Cs$_2$Hg$_2$Te$_3$ (space group C2/m, no. 12) | DFT (PBEsol) (remark: doubtful: the gap is so narrow that the bands may be crossed or inverted) | calculated smallest valence-to-conduction band gap at the same k-point 0.226 eV
Ba$_2$HfZrF$_{12}$ (space group C222, no. 21) | M08-SO | calculated smallest valence-to-conduction band gap at the same k-point 12.36 eV
copper antimony disulphide (CuSbS$_2$) (space group C2/c, no. 15), (1 1 0) face, 14.7 Å thick film | sX-LDA | calculated smallest valence-to-conduction band gap at the same k-point 0.869 eV; vs experiment: bulk CuSbS2 (Pnma): smallest direct gap 1.6 eV (300 K, optical absorption)
Li9BiSb2 (space group Immm), -0.75% biaxial strain in the (001) plane | evGW@r2SCAN | calculated smallest valence-to-conduction band gap at the same k-point 1.394 eV
chalcopyrite BeGeAs$_2$ | HSE06 hybrid DFT | calculated smallest valence-to-conduction band gap at the same k-point 1.738 eV
rock salt sodium fluoride (space group Fm$\bar{3}$m, no. 225), +1.6% biaxial strain parallel to (001) | HSE06@PBE | calculated smallest valence-to-conduction band gap at the same k-point 8.349 eV; vs experiment: unstrained NaF (Fm-3m): band gap 11.5 eV
strontium orthogermanate (Sr$_2$GeO$_4$) (space group P2$_1$/m, no. 11), (0 1 0) face, 14.6 Å thick film | r2SCAN meta-GGA | calculated smallest valence-to-conduction band gap at the same k-point 3.901 eV
CsNbOBrCl$_3$ (space group P1, no. 1), at the lattice parameters of CsVOBrCl$_3$ | HSE06 hybrid DFT | calculated smallest valence-to-conduction band gap at the same k-point 3.416 eV
SnGe$_4$Si (space group Imm2, no. 44), at a pressure of 3 GPa | PBEsol+D3(BJ) (remark: doubtful: the gap is so narrow that the bands may be crossed or inverted) | calculated smallest valence-to-conduction band gap at the same k-point 0.055 eV
AgScSe$_2$ (space group P3m1, no. 156) | DFT (PBEsol) | calculated smallest valence-to-conduction band gap at the same k-point 1.378 eV
ScZrTaO$_6$ (space group P4$_2$nm, no. 102), [001]–[110] shear strain: +2.25% | SCAN | calculated smallest valence-to-conduction band gap at the same k-point 3.843 eV
Ca$_2$SnSiP$_4$ (space group I$\bar{4}$, no. 82) | SCAN0 | calculated smallest valence-to-conduction band gap at the same k-point 3.373 eV
TeSe (space group P1), -0.5% uniaxial strain along [100] | HSE06+D3 (remark: doubtful: the step to a band edge, which was taken from another method's bands, may not hold here) | calculated smallest valence-to-conduction band gap at the same k-point 1.547 eV; vs experiment: unstrained Se0.5Te0.5 (alloy, P3121): optical gap 0.75 eV (approximate, nominal composition, optical absorption)
Zn$_2$STe (space group P3m1, no. 156), +2.4% biaxial strain parallel to (11$\bar{2}$0) | r2SCAN meta-GGA | calculated smallest valence-to-conduction band gap at the same k-point 0.438 eV
CuHg$_2$AlSe$_4$ (space group I$\bar{4}$2m, no. 121) | r2SCAN meta-GGA | calculated smallest valence-to-conduction band gap at the same k-point 0.192 eV
rubidium hexafluorogermanate (Rb$_2$GeF$_6$) (space group Fm$\bar{3}$m, no. 225), at the lattice parameters of Cs$_2$GeF$_6$ | r2SCAN meta-GGA | calculated smallest valence-to-conduction band gap at the same k-point 6.904 eV
(11$\bar{2}$0) Cs$_2$Rb$_2$HgBi$_2$ surface (space group R$\bar{3}$m, no. 166), 12.7 Å thick film | HSE06 hybrid DFT | calculated smallest valence-to-conduction band gap at the same k-point 0.821 eV
wurtz-kesterite CZSiS, +1.5% biaxial strain parallel to (001) | r2SCAN+D4 | calculated smallest valence-to-conduction band gap at the same k-point 2.089 eV; vs experiment: unstrained Cu2ZnSiS4 (wurtz-stannite, Pmn21): smallest direct gap 3.39 eV (single crystal, E perpendicular to c, extrapolated to 0 K, piezoreflectance)
rubidium aluminate (RbAlO$_2$) (space group I$\bar{4}$2d, no. 122) | mBEEF | calculated smallest valence-to-conduction band gap at the same k-point 4.995 eV
InSb$_3$SeTe$_5$ (space group R3m, no. 160), at the lattice parameters of BiSb$_3$SeTe$_5$ | r2SCAN+D3(BJ) | calculated smallest valence-to-conduction band gap at the same k-point 0.413 eV
Pb$_2$Lu$_2$ZnW$_2$O$_{12}$ (space group R$\bar{3}$, no. 148), at the lattice parameters of Pb$_2$La$_2$ZnW$_2$O$_{12}$ | HSE06 hybrid DFT | calculated smallest valence-to-conduction band gap at the same k-point 3.889 eV
BaGeAs$_2$O$_8$ (space group C2/m, no. 12) | HSE06 hybrid DFT | calculated smallest valence-to-conduction band gap at the same k-point 5.062 eV | median of the energy distribution of optical transitions 12.26 eV
Föppl-structure dilithium peroxide, under uniaxial strain of +0.75% in the [1$\bar{1}$00] direction | HSE06 hybrid DFT | calculated smallest valence-to-conduction band gap at the same k-point 4.629 eV | median of the energy distribution of optical transitions 12.82 eV | E$_{strained}$ − E$_{unstrained}$ 0.139 meV/atom | longitudinal stress in uniaxial tension (+) or compression (−) 1.128 GPa; vs experiment: unstrained LiO (P63/mmc): optical gap 3.0 eV (powder, 295 K, UV/Vis diffuse reflectance)
Cd$_4$ZnSTe$_4$ (space group R3m, no. 160), -1% biaxial strain parallel to (11$\bar{2}$0) | r2SCAN meta-GGA | calculated smallest valence-to-conduction band gap at the same k-point 0.770 eV
Cd$_3$STe$_2$ (space group C2, no. 5) | HSE06 hybrid DFT | calculated smallest valence-to-conduction band gap at the same k-point 0.886 eV
Cu$_2$MgGeTe$_4$ (space group I$\bar{4}$2m, no. 121) | HSE06 hybrid DFT | calculated smallest valence-to-conduction band gap at the same k-point 1.008 eV | hole effective mass (harmonic mean over directions) 0.216 m_e
LiAgSO4 (space group I-4), (100) surface, 7.6 Å film | HSE06 hybrid DFT | calculated smallest valence-to-conduction band gap at the same k-point 4.703 eV
Pb3SnS4 (space group C2/m), (010) surface, 8.3 Å film | HSE03 | calculated smallest valence-to-conduction band gap at the same k-point 1.680 eV
2H-YCuO2 (space group P63/mmc), -1.6% uniaxial strain along [0001] | DD-RSH-CAM | calculated smallest valence-to-conduction band gap at the same k-point 5.103 eV
GaAlB$_2$Sb$_4$ (space group Pmm2, no. 25), +1% biaxial strain parallel to (001) | HSE06 hybrid DFT | calculated smallest valence-to-conduction band gap at the same k-point 0.509 eV | E$_{strained}$ − E$_{unstrained}$ 2.098 meV/atom | average in-plane normal stress (+ tensile, − compressive) 1.361 GPa
zinc-blende GaAs (space group F-43m), +2.4% uniaxial strain along [111] | N12-SX | calculated smallest valence-to-conduction band gap at the same k-point 1.202 eV | E$_{strained}$ − E$_{unstrained}$ 7.331 meV/atom | longitudinal stress in uniaxial tension (+) or compression (−) 3.115 GPa; vs experiment: unstrained GaAs (cubic, F-43m): band gap 1.42 eV (direct)
CaMgSe$_2$ (space group P4/mmm, no. 123) | HSE06 hybrid DFT | calculated smallest valence-to-conduction band gap at the same k-point 2.275 eV